With r²SCAN, we obtain for CsAgPdCl₆ (No. 216) a ΔE_f of -0.97 eV atom⁻¹. With r²SCAN, we obtain for KCoAu3(CN)6 (C2) a calculated density of 4.62 g/cm3 and an E_coh of 5.16 eV atom⁻¹. In experiments on KCo(Au(CN)2)3 (trigonal, P312), the density is 4.48 g/cm³ (single crystal, measured density). Calculations on LuY₂Pd₃Bi₃ (No. 119) with r²SCAN+rVV10 yield a ΔE_f of -1.02 eV atom⁻¹. Calculations on NaNbTe₂ (No. 160) with r²SCAN yield a calculated density of 6.04 g/cm3, an E_compound − E_competing phases of 17 meV atom⁻¹ and an E_coh of 3.77 eV atom⁻¹. Calculations on LaNi₅Sb₃ (No. 63) with r²SCAN yield a magnetic moment per atom of 0.00 Bohr magnetons per atom. With r²SCAN+rVV10, we obtain for chalcopyrite ZnSnAs₂ (No. 122) an average volume per atom of 25.0 Å3/atom. In the lab, it shows a volume of 25.04 Å³/atom (diffraction). With r²SCAN, we obtain for Ca₂IrAl (No. 160) a ΔE_f of -0.53 eV atom⁻¹. Calculations on an ultrathin sheet of CdI2-type HfSe₂ (3 ML) with PBE+D3(BJ) yield an energy of cleavage of 0.47 J/m2. With LDA against the same mixture, we obtain for LuCuTe₂ (No. 156) (compare: mixture) a formation energy with respect to competing phases (LDA) of 32 meV atom⁻¹. With HSE, we obtain for fergusonite LuNbO₄ a magnetic moment per atom of 0.00 Bohr magnetons per atom. Calculations on NaN3 (R-3m) (+3% uniaxial strain along [0001]) with GGA-PBEsol yield an electron effective mass m* of 1.47 m_0. Calculations on ZrNb₂ (No. 227) with r²SCAN (remark: the magnetic order is undecided) yield a maximum local magnetic moment of 0.15 Bohr magnetons, a saturation magnetisation μ_0M_s of 0.08 T, a magnitude of the spin polarization at the Fermi level of 17 % and an E(lowest non-FM order) − E(FM) of 2 meV per magnetic atom.